Calculated properties

Rh4GeSi3 (Pm) by r²SCAN -> elastic constant (C44) 112 GPa, elastic constant (C55) 115 GPa, elastic constant (C66) 95.1 GPa, elastic constant (C15) -3.7 GPa, elastic constant (C25) -0.4 GPa, elastic constant (C35) 6.0 GPa
In₃Au₄Pd₂(001) surface (C2/c), film thickness 5.1 Å by GGA-PBEsol -> work function 4.62 eV
AlCuCo (I4mm) by LDA -> calculated band gap 0.00 eV
Ru5Ag3 (Amm2) by r²SCAN -> volume 15.2 Å³ per atom
Ir₆CoV₃ (P2₁/m) by r²SCAN -> plasma frequency 2.94 eV, rms Fermi velocity 2.81 ×10⁵ m/s, resistivity times mean free path 17.8 ×10⁻¹⁶ Ω m², lowest plasma frequency 2.55 eV, highest plasma frequency 3.54 eV, resistivity times mean free path along best axis 12.4 ×10⁻¹⁶ Ω m²
C9H18N2O2 (P-1) by r²SCAN+rVV10 shifted to the HSE06 gap -> onset of direct absorption at 1 per μm 5.76 eV, calculated onset above band gap 0.08 eV, onset of direct absorption at 10 per μm 6.20 eV, direct absorption at 589 nm 0.00 per μm, efficiency of an ideal solar cell 0.5 μm thick by direct absorption 0.0 %
non-crystalline Al₀.₃₆Ge₀.₃Zr₀.₁₉La₀.₁₅O₁.₇₄₅ by r²SCAN+rVV10 (remark: a learned potential made the glass) -> mean Born charge (Al) 2.87 e, mean Born charge (Ge) 3.48 e, mean Born charge (La) 4.08 e, mean Born charge (O) -2.07 e, mean Born charge (Zr) 4.73 e
BiDy₂K₃Te₆ (C2/m) by r²SCAN+rVV10 -> energy of formation -1.34 eV per atom
Pt₉Sc₂Ge (P4/mmm) by r²SCAN -> states at the Fermi level 0.56 per eV per atom
D022 vanadium trialuminide, Zr incorporated on the Al sublattice (site 1 of 2), 1 of 27 replaced by GGA-PBEsol (remark: doubtful: the average over energy may be far from the value at the Fermi level itself, and can even change the other way) -> density of states within about 0.4 eV of the Fermi level 0.361 states/eV per atom
MgMoO₄·H₂O (P1̄), antisite Mo on the Mg sublattice by HSE -> transition level above valence band (+2/+1) 2.51 eV, transition level below conduction band (+2/+1) 3.18 eV, transition level above valence band (+1/0) 4.80 eV, transition level below conduction band (+1/0) 0.89 eV, transition level above valence band (0/-1) 5.44 eV, transition level below conduction band (0/-1) 0.25 eV
Mn(SCN)2 (C2/m) by r²SCAN+rVV10 -> nearest neighbours (C–N) 1.17 Å, nearest neighbours (C–S) 1.63 Å, nearest neighbours (Mn–N) 2.03 Å
AgRuO3 (Pmmm) by r²SCAN (remark: The state that began with all its spins parallel has lost its moments, and lies 55 meV per spin above this order in r2SCAN, which is far less than parallel spins do in the model. So its spins don't follow the model, and none of these values can be relied on) -> Curie Weiss temperature -213 K
In₁₁YN₁₂ (Cm), start: r²SCAN by GW (G0W0 from r²SCAN) -> calculated band gap 0.86 eV
Cr₄GaMnS₈ (F4̄3m) by r²SCAN -> interband ε2 (3 eV) 5.5, interband ε2 (5 eV) 8.6
InLa₂O₂ (I4/mmm) by Boltzmann equation in r²SCAN (remark: without scattering by spins) -> ratio of the lattice thermal conductivity in r2SCAN at 300 K in the best direction to that in the worst 3.65, lattice thermal conductivity in r2SCAN at 300 K in the worst direction 1.17 W/(m K), mean lattice thermal conductivity at 300 K by the Boltzmann equation in r2SCAN 3.25 W/(m K)
Zr₃Y (Pmm2) by GGA-PBEsol -> lowest optical phonon at the zone centre (negative if imaginary) 74.83 cm⁻¹, electron-phonon coupling constant λ 0.413, electrons' mean free path at 300 K 4.628 nm
PbScBa₆O₂ (I4/mmm) by PET-OMat-S (machine-learned potential) -> volume 35.0 Å³ per atom
V₃SeBr₇ (Cm) by r²SCAN+U+rVV10 -> electrons per atom (filled shells, V 3d) 3.5, band centre from the valence band top (filled shells, V 3d) -1.85 eV, electrons per atom (filled shells, Se 4p) 4.6, band centre from the valence band top (filled shells, Se 4p) -1.82 eV, electrons per atom (filled shells, Br 4p) 5.4, band centre from the valence band top (filled shells, Br 4p) -2.67 eV
PuAgRbSe₃ (Cmcm) by HSE -> calculated band gap 0.95 eV
hexagonal PbI₂ (0001) [4H polytype]/hexagonal PrBr₃ (101̄0) interface by r²SCAN+rVV10 -> work of separation 0.158 J/m², shortest distance across 3.83 Å, interface dipole -0.132 eV
B2 FeTi by vdW-DF3-opt2 -> isotropic shear modulus 99.9 GPa, isotropic Young's modulus 258 GPa, isotropic Poisson's ratio 0.290, elastic constant C11 405 GPa, elastic constant C12 105 GPa, elastic constant C13 105 GPa [experiment: C11 310 GPa (B2 (CsCl type), ultrasonic resonance and velocity), C12 86 GPa (B2 (CsCl type), ultrasonic resonance and velocity)]
Na2Mg2BiAs (P4mm) by r²SCAN+rVV10 -> electrons per atom (filled shells, As 4p) 4.9, band centre from the valence band top (filled shells, As 4p) -2.06 eV
Ba4O3F2 (C2/m), electrons by r²SCAN with spin–orbit coupling -> Seebeck coefficient at 600 K (doping 1e+18 per cm³) -612 μV/K, Seebeck coefficient at 600 K (doping 1e+19 per cm³) -415 μV/K, Seebeck coefficient at 600 K (doping 1e+20 per cm³) -223 μV/K, Seebeck coefficient at 600 K (doping 1e+21 per cm³) -56 μV/K
CoNa₃K₃Br₈ (R3̄m) by r²SCAN+U+rVV10 -> electrons per atom (filled shells, K 3p) 6.0, band centre from the valence band top (filled shells, K 3p) -11.89 eV, electrons per atom (filled shells, Co 3d) 7.2, band centre from the valence band top (filled shells, Co 3d) -3.08 eV, electrons per atom (filled shells, Br 4p) 5.7, band centre from the valence band top (filled shells, Br 4p) -1.11 eV
amorphous Ge10Te90 by r²SCAN+rVV10 (remark: a learned potential made the glass) -> density 5.58 g/cm³
Pd₅CrAs (P4/mmm) by r²SCAN -> elastic constant (C11) 218 GPa, elastic constant (C12) 139 GPa, elastic constant (C13) 126 GPa, elastic constant (C33) 224 GPa, elastic constant (C44) 66.8 GPa, elastic constant (C66) 80.0 GPa
Cd₄PbAg₇Ge₄S₁₆ (P1) by r²SCANh -> volume 23.6 Å³ per atom
Pt5Al (Cmmm) by GAM -> volume 15.4 Å³ per atom
TaHf₂S₄Se₂ (P3̄m1), Cl incorporated on the S sublattice (site 2 of 2), 1 of 16 replaced by TM (remark: doubtful: it includes the strain energy of another functional's geometry) -> substitution energy -0.04 eV
La₄Sb₃Se (P2/c) by r²SCAN+rVV10 -> mean Bader basin volume (La) 24.3 Å³, mean Bader basin volume (Sb) 43.9 Å³, mean Bader basin volume (Se) 36.4 Å³
ScYLaSrO₅Cl (Pcca) by r²SCAN+rVV10 -> density 5.06 g/cm³, energy above competing phases 69 meV/atom, cohesive energy 6.65 eV/atom